r2SCAN gives intermetallic TaRh4Al5 (space group P4/mmm) a distance to the convex hull of 20 meV/atom, an E_coh per atom of 5.75 eV per atom, a Fermi-level density of states of 0.27 per eV per atom, a bare electronic specific heat coefficient γ of 6.4 mJ/(mol K²), a volumetric mass density of 8.71 g/cm³ and a DFT+SOC formation energy of -0.982 eV per atom.

r2SCAN predicts that Zr3NiBi (space group P21/m) has a distance to the convex hull of 54 meV/atom, an E_coh per atom of 5.21 eV per atom, a Fermi-level density of states of 0.60 per eV per atom, a bare electronic specific heat coefficient γ of 7.10 mJ/(mol K²), a volumetric mass density of 8.44 g/cm³ and a DFT+SOC formation energy of -0.388 eV per atom.

Experiment gives LaMnO3 (R-3c) a density of 6.785 g/cm³ (trigonal R-3c, polycrystal, XRD Rietveld). r²SCAN+U gives lanthanum manganite (LaMnO3) (space group R-3c) a distance to the convex hull of 0.0 meV/atom, a Fermi-level density of states of 0.10 per eV per atom, a bare electronic specific heat coefficient γ of 1.25 mJ/(mol K²) and a volumetric mass density of 6.65 g/cm³.

As measured, PtHg2 (P4/mmm) has a density of 15.6 g/cm³ (PtHg2 type, tetragonal, calculated from lattice parameters) and a formation enthalpy of -44.4 kJ/mol (quoted). r2SCAN predicts that PtHg2 (space group P4/mmm) has a distance to the convex hull of 19 meV/atom, an E_coh per atom of 2.31 eV per atom, a Fermi-level density of states of 0.30 per eV per atom, a bare electronic specific heat coefficient γ of 2.13 mJ/(mol K²), a volumetric mass density of 14.77 g/cm³ and a DFT+SOC formation energy of -0.122 eV per atom.

r2SCAN gives La4Ni3Si (lanthanum nickel silicide) (space group Pmm2) a distance to the convex hull of 34 meV/atom, an E_coh per atom of 4.70 eV per atom, a Fermi-level density of states of 0.82 per eV per atom, a bare electronic specific heat coefficient γ of 15.44 mJ/(mol K²) and a volumetric mass density of 6.77 g/cm³.

r2SCAN predicts that ScHf (space group R-3m) has a distance to the convex hull of 53 meV/atom, an E_coh per atom of 5.15 eV per atom, a Fermi-level density of states of 1.02 per eV per atom, a bare electronic specific heat coefficient γ of 4.78 mJ/(mol K²), a volumetric mass density of 7.89 g/cm³ and a DFT+SOC formation energy of 0.047 eV per atom.

r2SCAN gives Y6GeSe3S2 (space group C2/m) a distance to the convex hull of 2 meV/atom, an E_coh per atom of 5.51 eV per atom, a Fermi-level density of states of 0.35 per eV per atom, a bare electronic specific heat coefficient γ of 10.1 mJ/(mol K²) and a volumetric mass density of 5.38 g/cm³.

r2SCAN predicts that intermetallic V3FeGa2 (space group Cmmm) has a distance to the convex hull of 59 meV/atom, an E_coh per atom of 4.26 eV per atom, a Fermi-level density of states of 0.43 per eV per atom, a bare electronic specific heat coefficient γ of 6.00 mJ/(mol K²) and a volumetric mass density of 7.04 g/cm³.